Tungsten
Electron affinity: 79 kJ/mol

Scandium
Electron affinity: 17 kJ/mol